PET-OMAD-S (machine-learned potential) run on HfGeN2 (P-6m2) finished: elastic stiffness coefficient c11 = -252.5 GPa, elastic stiffness coefficient c12 = 661.9 GPa, elastic stiffness coefficient c13 = 38.87 GPa, elastic stiffness coefficient c33 = 336.5 GPa, elastic stiffness coefficient c44 = 43.49 GPa
PBEsol run on Ni (Fm-3m) (remark: doubtful) finished: elastic stiffness coefficient c11 = 315.9 GPa, elastic stiffness coefficient c12 = 179.5 GPa, Poisson's ratio (Hill) = 0.290, polycrystalline longitudinal sound velocity = 6.291 km s⁻¹; vs experiment: C11 251 GPa (fcc, single crystal), C12 150 GPa (fcc, single crystal), Poisson's ratio 0.31 (293 K), longitudinal speed of sound 6.04 km/s (polycrystal, 295 K)
PET-OMat-S (machine-learned potential) run on In (I4/mmm) finished: elastic stiffness coefficient c11 = 55.83 GPa, elastic stiffness coefficient c12 = 18.16 GPa, elastic stiffness coefficient c13 = 30.97 GPa, elastic stiffness coefficient c33 = 48.75 GPa, elastic stiffness coefficient c44 = 22.04 GPa; vs experiment: C11 44.5 GPa (single crystal, 293 K), C12 39.5 GPa (single crystal, 293 K), C13 40.5 GPa (single crystal, 293 K), C33 45.3 GPa (bct, single crystal, 300 K), C44 6.52 GPa (tetragonal, single crystal)
PET-MAD-S 1.6 (machine-learned potential) run on AuAg₂Sn (Fm3̄m) (remark: doubtful: the cell is unstable against strain in DFT) finished: elastic stiffness coefficient c11 = 75.59 GPa, elastic stiffness coefficient c12 = 92.49 GPa, elastic stiffness coefficient c44 = 35.43 GPa
PBEsol run on NaNCO (R3m) finished: elastic stiffness coefficient c11 = 35.15 GPa, elastic stiffness coefficient c12 = 13.12 GPa, elastic stiffness coefficient c13 = 20.41 GPa, elastic stiffness coefficient c33 = 90.89 GPa, elastic stiffness coefficient c44 = 0.51 GPa
PET-OMAD-S (machine-learned potential) run on rutile HfO₂ (P4₂/mnm) finished: elastic stiffness coefficient c11 = 192.8 GPa, elastic stiffness coefficient c12 = 255.2 GPa, elastic stiffness coefficient c13 = 147.6 GPa, elastic stiffness coefficient c33 = 462.7 GPa, elastic stiffness coefficient c44 = 99.92 GPa, maximum phonon frequency at Γ (simulation cell) = 772.6 cm^-1
PBEsol run on RbSe3Cl (R3m) (remark: doubtful: the cell is unstable against strain in DFT) finished: elastic stiffness coefficient c11 = -33.27 GPa, elastic stiffness coefficient c12 = 84.25 GPa, elastic stiffness coefficient c13 = 3.23 GPa, elastic stiffness coefficient c33 = 29.39 GPa, elastic stiffness coefficient c44 = -0.70 GPa